Simulation summary

1. AlB2-type yttrium diboride (YB2): DFT (PBEsol) entropy at 298.15 K 46.20 J/(mol K)
2. tetragonal barium dioxide (BaO2) in I4/mmm, #139: PET-OMAD-S (machine-learned potential) entropy at 298.15 K 90.66 J/(mol K) [experiment: standard entropy = 93.1 J/(mol K) (298 K)]
3. BGaAs$_2$ in P$\bar{4}$m2, #115: DFT (PBEsol) entropy at 298.15 K 99.36 J/(mol K)
4. GeSi$_7$ in P3m1, #156: DFT (PBEsol) entropy at 298.15 K 170.72 J/(mol K)
5. CdZnS2 in P3m1: PET-OMAD-S (machine-learned potential) entropy at 298.15 K 133.08 J/(mol K)
6. Al$_2$CuAg in P$\bar{6}$m2, #187: DFT (PBEsol) entropy at 298.15 K 133.40 J/(mol K)
7. InBP$_2$ in R3m, #160: DFT (PBEsol) entropy at 298.15 K 92.84 J/(mol K)
8. cadmium carbodiimide (CdCN2) in R$\bar{3}$m, #166: PET-OMAD-S (machine-learned potential) entropy at 298.15 K 87.44 J/(mol K)
9. Mo$_3$W in P4/mmm, #123: PET-OMAD-S (machine-learned potential) entropy at 298.15 K 120.28 J/(mol K)
10. D022 titanium trialuminide (TiAl3) in I4/mmm, #139, at a pressure of 3 GPa: PET-OMAD-S (machine-learned potential) entropy at 298.15 K 87.28 J/(mol K) [experiment: TiAl3 (I4/mmm) at ambient pressure: standard entropy = 92.4 J/(mol K) (powder, 298.15 K, adiabatic calorimetry)]
11. hexagonal vanadium diboride (VB2): PET-OMAD-S (machine-learned potential) entropy at 298.15 K 31.77 J/(mol K) [experiment: standard entropy = 30.12 J/(mol K) (298.15 K)]
12. Al2NP in R3m: PET-OMAD-S (machine-learned potential) entropy at 298.15 K 66.80 J/(mol K)
13. In2AlAs3 in P3m1: DFT (PBEsol) entropy at 298.15 K 212.88 J/(mol K)
14. omega-phase titanium (Ti): DFT (PBEsol) entropy at 298.15 K 30.09 J/(mol K) [experiment: Ti (II): standard entropy = 30.6 J/(mol K) (298 K)]
15. wurtzite aluminium antimonide (AlSb): DFT (PBEsol) entropy at 298.15 K 67.12 J/(mol K) [experiment: AlSb (zincblende, F-43m): standard entropy = 63 J/(mol K) (298 K)]
16. wurtzite CdTe in P63mc: DFT (PBEsol) entropy at 298.15 K 95.46 J/(mol K) [experiment: CdTe (F-43m): standard entropy = 100.4 J/(mol K) (298 K)]
17. hcp Re in P63/mmc, at 4 GPa: PET-OMAD-S (machine-learned potential) entropy at 298.15 K 37.02 J/(mol K) [experiment: Re (P63/mmc) at ambient pressure: standard entropy = 36.9 J/(mol K) (298.15 K, evaluated compilation)]
18. GaInP$_2$ in P3m1, #156: PET-OMAD-S (machine-learned potential) entropy at 298.15 K 121.00 J/(mol K)
19. strontium digallide (SrGa2) in P6/mmm, #191: DFT (PBEsol) entropy at 298.15 K 122.97 J/(mol K)
20. stishovite (silicon dioxide) (SiO2) in P4$_2$/mnm, #136: DFT (PBEsol) entropy at 298.15 K 25.440 J/(mol K) [experiment: standard entropy = 6.13 cal/(mol K) (stishovite, 298 K)]
21. RuIr in P-6m2: DFT (PBEsol) entropy at 298.15 K 62.52 J/(mol K)
22. Ca2Bi in I4/mmm: DFT (PBEsol) entropy at 298.15 K 127.17 J/(mol K)
23. 4H-germanium (Ge): DFT (PBEsol) entropy at 298.15 K 32.46 J/(mol K) [experiment: Ge (Fd-3m): standard entropy = 31.09 J/(mol K) (298.15 K, evaluated compilation)]
24. TaZrCN in P4/mmm, #123: DFT (PBEsol) entropy at 298.15 K 78.84 J/(mol K)